With r2SCAN, we obtain for Sn$_{2}$ZrBa$_{3}$O$_{9}$ (space group #164) a rms displacement along one axis at 298 K (Ba) of 0.076 Å, a rms displacement along one axis at 298 K (Zr) of 0.053 Å, a rms displacement along one axis at 298 K (Sn) of 0.050 Å and a rms displacement along one axis at 298 K (O) of 0.088 Å.

With HSE06, we obtain for a pair made of sulfur on the nitrogen site and sulfur on the nitrogen site in wurtzite gallium nitride (space group #186) a binding energy (positive if they attract) (Fermi level at the valence band's top) of -0.50 eV, a binding energy (positive if they attract) (Fermi level at mid-gap) of -0.50 eV, a binding energy (positive if they attract) (Fermi level at the conduction band's bottom) of -0.50 eV and a binding energy (positive if they attract) (between neutral defects) of -0.50 eV.

Experimentally, PdSe2 (orthorhombic puckered pentagonal layered, Pbca) at ambient pressure has a highest zone-centre phonon of 271.5 cm⁻¹ (300 K, Raman). With BLYP, we obtain for 1T-palladium diselenide (at 20 GPa) (remark: without LO-TO splitting) a highest zone-center phonon of 241 cm⁻¹.

Calculations on C12H12Cl4N2O2Pu (space group P-1) with r2SCAN+rVV10 yield an energy above hull of 230 meV/atom, a cohesive energy of 4.87 eV/atom, a density of 2.49 g/cm³ and a formation energy with spin-orbit coupling of -0.491 eV/atom.

With r2SCAN+rVV10, we obtain for NbCsS$_{4}$ (space group #15) an energy above hull of 71 meV/atom, a cohesive energy of 4.37 eV/atom and a density of 3.03 g/cm³.

With r2SCAN+rVV10, we obtain for PtSeO$_{3}$ (space group #11) an energy above hull of 79 meV/atom, a cohesive energy of 4.10 eV/atom, a density of 7.35 g/cm³ and a formation energy with spin-orbit coupling of -0.615 eV/atom.

With r2SCAN+rVV10, we obtain for Bi3S4Cl (space group C2/m) a volume of 24.5 Å³ per atom.

Calculations on a neutral zinc-on-germanium antisite defect (site 1 of 2) in In$_{2}$Zn$_{3}$Ge$_{3}$N$_{8}$ (space group #35) (32-atom cell) with r2SCAN yield a mean outward shift of the defect site's first shell of neighbours of 0.121 Å and a largest shift of a host atom of 0.142 Å.

With r2SCAN, we obtain for ZnCu$_{2}$Ca$_{8}$ (space group #8) a mean Bader charge (Ca) of 1.04 e, a mean Bader charge (Cu) of -2.86 e and a mean Bader charge (Zn) of -2.57 e.

Calculations on Zr in contact with F-terminated diamond(100) with r2SCAN yield an interface energy of -2.48 J/m².

With r2SCAN, we obtain for Zn$_{9}$SrBa$_{2}$ (space group #166) an electrons per atom (filled shells, Ba 5p) of 6.0, a band centre from the Fermi level (filled shells, Ba 5p) of -14.12 eV, an electrons per atom (filled shells, Zn 3d) of 10 and a band centre from the Fermi level (filled shells, Zn 3d) of -7.42 eV.

Calculations on W$_{2}$PuNaO$_{8}$ (space group #82) with r2SCAN yield an electron mass (in the ab plane) of 14 m_e.